| compound | symmetry | case | theory | remark | result | lab value |
|---|---|---|---|---|---|---|
| BiPt<sub>3</sub>O<sub>8</sub> | P6<sub>3</sub>mc | evaluated at temperature T = 300 K | r2SCAN meta-GGA | metallic, and in good metals electrons carry most of the heat; the lattice part leaves out scattering by electrons, so may be too high | lattice thermal conductivity 15 W/(m K); isotopically pure lattice thermal conductivity 15 W/(m K); lattice thermal conductivity in 100 nm grains 7.5 W/(m K); lattice thermal diffusivity 6.5 mm²/s; isochoric heat capacity 2.27 MJ/(m³ K); heat capacity weighted anharmonic linewidth percent of frequency 0.82 | - |
| Ni4B3 | C2/c | at 600 K | r2SCAN meta-GGA | metallic, and in good metals electrons carry most of the heat; by PBEsol, their part is 22 W/(m K) at 300 K; the lattice part leaves out scattering by electrons, so may be too high | lattice thermal conductivity 3.2 W/(m K); isotopically pure lattice thermal conductivity 3.3 W/(m K); lattice thermal conductivity in 100 nm grains 2.8 W/(m K); lattice thermal diffusivity 0.70 mm²/s; isochoric heat capacity 4.62 MJ/(m³ K); heat capacity weighted anharmonic linewidth percent of frequency 3.8 | - |
| monoclinic germanium monoarsenide | - | evaluated at temperature T = 600 K | r2SCAN+rVV10 | - | lattice thermal conductivity (a) 2.4 W/(m K); lattice thermal conductivity (b) 14 W/(m K); lattice thermal conductivity (c) 3.2 W/(m K) | - |
| Ga<sub>2</sub>Te<sub>2</sub>Se | Cc | evaluated at temperature T = 600 K | r2SCAN+rVV10 | - | lattice thermal conductivity 1.1 W/(m K); isotopically pure lattice thermal conductivity 1.1 W/(m K); lattice thermal conductivity in 100 nm grains 0.80 W/(m K); lattice thermal diffusivity 0.77 mm²/s; isochoric heat capacity 1.39 MJ/(m³ K); heat capacity weighted anharmonic linewidth percent of frequency 3.2 | - |
| HTB-ferric fluoride | - | evaluated at temperature T = 600 K | r2SCAN+U | - | lattice thermal conductivity 2.0 W/(m K); isotopically pure lattice thermal conductivity 2.0 W/(m K); lattice thermal conductivity in 100 nm grains 1.9 W/(m K); lattice thermal diffusivity 0.77 mm²/s; isochoric heat capacity 2.65 MJ/(m³ K); heat capacity weighted anharmonic linewidth percent of frequency 7.4 | - |
| CaLaFeTiO6 | Pc | at 300 K | r2SCAN+U | - | lattice thermal conductivity (a) 3.8 W/(m K); lattice thermal conductivity (b) 3.2 W/(m K); lattice thermal conductivity (c) 3.8 W/(m K) | - |
| RbSmS<sub>2</sub> | R-3m | evaluated at temperature T = 300 K | r2SCAN+rVV10 | - | lattice thermal conductivity 4.1 W/(m K); isotopically pure lattice thermal conductivity 4.2 W/(m K); lattice thermal conductivity in 100 nm grains 2.9 W/(m K); lattice thermal diffusivity 2.9 mm²/s; isochoric heat capacity 1.39 MJ/(m³ K); heat capacity weighted anharmonic linewidth percent of frequency 1.7 | - |
| Mg6MnS8 | Fm-3m | at 600 K | r2SCAN meta-GGA | - | lattice thermal conductivity 3.1 W/(m K); isotopically pure lattice thermal conductivity 3.1 W/(m K); lattice thermal conductivity in 100 nm grains 2.6 W/(m K); lattice thermal diffusivity 1.4 mm²/s; isochoric heat capacity 2.20 MJ/(m³ K); heat capacity weighted anharmonic linewidth percent of frequency 3.3 | - |
| P<sub>2</sub>Se | P2<sub>1</sub>/m | evaluated at temperature T = 300 K | r2SCAN+rVV10 | - | lattice thermal conductivity 8.8 W/(m K); isotopically pure lattice thermal conductivity 9.1 W/(m K); lattice thermal conductivity in 100 nm grains 5.8 W/(m K); lattice thermal diffusivity 5.1 mm²/s; isochoric heat capacity 1.72 MJ/(m³ K); heat capacity weighted anharmonic linewidth percent of frequency 0.87 | - |
| K<sub>5</sub>ScO<sub>4</sub> | Pmmn | evaluated at temperature T = 300 K | r2SCAN meta-GGA | - | lattice thermal conductivity 2.0 W/(m K); isotopically pure lattice thermal conductivity 2.0 W/(m K); lattice thermal conductivity in 100 nm grains 1.6 W/(m K); lattice thermal diffusivity 1.1 mm²/s; isochoric heat capacity 1.78 MJ/(m³ K); heat capacity weighted anharmonic linewidth percent of frequency 5.0 | - |
| YSc<sub>2</sub>N<sub>3</sub> | P-3m1 | evaluated at temperature T = 300 K | r2SCAN meta-GGA | - | lattice thermal conductivity 16 W/(m K); isotopically pure lattice thermal conductivity 16 W/(m K); lattice thermal conductivity in 100 nm grains 10 W/(m K); lattice thermal diffusivity 6.1 mm²/s; isochoric heat capacity 2.62 MJ/(m³ K); heat capacity weighted anharmonic linewidth percent of frequency 1.7 | - |
| Ca<sub>2</sub>CoTeO<sub>6</sub> | P2<sub>1</sub>/c | evaluated at temperature T = 600 K | r2SCAN+U | - | lattice thermal conductivity (a) 2.6 W/(m K); lattice thermal conductivity (b) 2.6 W/(m K); lattice thermal conductivity (c) 2.7 W/(m K) | - |
| BaPdRhO₆ | P312 | at 600 kelvin | r2SCAN meta-GGA | - | lattice thermal conductivity (a) 3.4 W/(m K); lattice thermal conductivity (b) 3.4 W/(m K); lattice thermal conductivity (c) 1.4 W/(m K) | - |
| Mg<sub>4</sub>Sb<sub>2</sub>O<sub>9</sub> | P-3c1 | evaluated at temperature T = 300 K | r2SCAN meta-GGA | - | lattice thermal conductivity 11 W/(m K); isotopically pure lattice thermal conductivity 11 W/(m K); lattice thermal conductivity in 100 nm grains 6.1 W/(m K); lattice thermal diffusivity 3.9 mm²/s; isochoric heat capacity 2.80 MJ/(m³ K); heat capacity weighted anharmonic linewidth percent of frequency 1.1 | - |
| MgCd<sub>4</sub>Te<sub>5</sub> | R3m | evaluated at temperature T = 300 K | r2SCAN+rVV10 | - | lattice thermal conductivity 4.2 W/(m K); isotopically pure lattice thermal conductivity 4.2 W/(m K); lattice thermal conductivity in 100 nm grains 2.0 W/(m K); lattice thermal diffusivity 3.6 mm²/s; isochoric heat capacity 1.17 MJ/(m³ K); heat capacity weighted anharmonic linewidth percent of frequency 2.2 | - |
| Ca6N2Se3 | R-3c | at 600 K | r2SCAN meta-GGA | - | lattice thermal conductivity 1.5 W/(m K); isotopically pure lattice thermal conductivity 1.5 W/(m K); lattice thermal conductivity in 100 nm grains 1.3 W/(m K); lattice thermal diffusivity 0.79 mm²/s; isochoric heat capacity 1.85 MJ/(m³ K); heat capacity weighted anharmonic linewidth percent of frequency 6.3 | - |
| NaCrF<sub>4</sub> | P2<sub>1</sub>/c | evaluated at temperature T = 300 K | r2SCAN+U | - | lattice thermal conductivity (a) 1.4 W/(m K); lattice thermal conductivity (b) 2.0 W/(m K); lattice thermal conductivity (c) 2.8 W/(m K) | - |
| wurtzite cadmium(II) telluride | P6<sub>3</sub>mc | evaluated at temperature T = 300 K | r2SCAN+rVV10 | - | lattice thermal conductivity (a) 3.9 W/(m K); lattice thermal conductivity (b) 3.9 W/(m K); lattice thermal conductivity (c) 4.2 W/(m K) | CdTe (F-43m): thermal conductivity 7.5 W/(m K) (300 K); CdTe (cubic, F-43m): thermal conductivity 6.3 W/(m K) (300 K) |
| Nb2O5 | P212121 | at 600 K | r2SCAN meta-GGA | - | lattice thermal conductivity 1.7 W/(m K); isotopically pure lattice thermal conductivity 1.7 W/(m K); lattice thermal conductivity in 100 nm grains 1.6 W/(m K); lattice thermal diffusivity 0.67 mm²/s; isochoric heat capacity 2.59 MJ/(m³ K); heat capacity weighted anharmonic linewidth percent of frequency 6.1 | - |
| La₂ScAlS₆ | P2₁/c | at 300 kelvin | r2SCAN meta-GGA | - | lattice thermal conductivity 2.4 W/(m K); isotopically pure lattice thermal conductivity 2.4 W/(m K); lattice thermal conductivity in 100 nm grains 1.8 W/(m K); lattice thermal diffusivity 1.4 mm²/s; isochoric heat capacity 1.74 MJ/(m³ K); heat capacity weighted anharmonic linewidth percent of frequency 2.6 | - |
| RbDy2CuSe4 | Cmcm | at 300 K | r2SCAN+rVV10 | - | lattice thermal conductivity (a) 3.2 W/(m K); lattice thermal conductivity (b) 1.7 W/(m K); lattice thermal conductivity (c) 1.7 W/(m K) | - |
| Cd4TeSe3 | R3m | at 300 K | r2SCAN+rVV10 | - | lattice thermal conductivity (a) 3.5 W/(m K); lattice thermal conductivity (b) 3.5 W/(m K); lattice thermal conductivity (c) 3.2 W/(m K) | - |
| Ca<sub>3</sub>CuIrO<sub>6</sub> | C2/c | evaluated at temperature T = 600 K | r2SCAN meta-GGA | - | lattice thermal conductivity 1.8 W/(m K); isotopically pure lattice thermal conductivity 1.8 W/(m K); lattice thermal conductivity in 100 nm grains 1.7 W/(m K); lattice thermal diffusivity 0.57 mm²/s; isochoric heat capacity 3.19 MJ/(m³ K); heat capacity weighted anharmonic linewidth percent of frequency 6.7 | - |
| K<sub>2</sub>ReH<sub>9</sub> (potassium enneahydridorhenate) | P-62m | evaluated at temperature T = 300 K | r2SCAN meta-GGA | - | lattice thermal conductivity (a) 1.2 W/(m K); lattice thermal conductivity (b) 1.2 W/(m K); lattice thermal conductivity (c) 1.1 W/(m K) | - |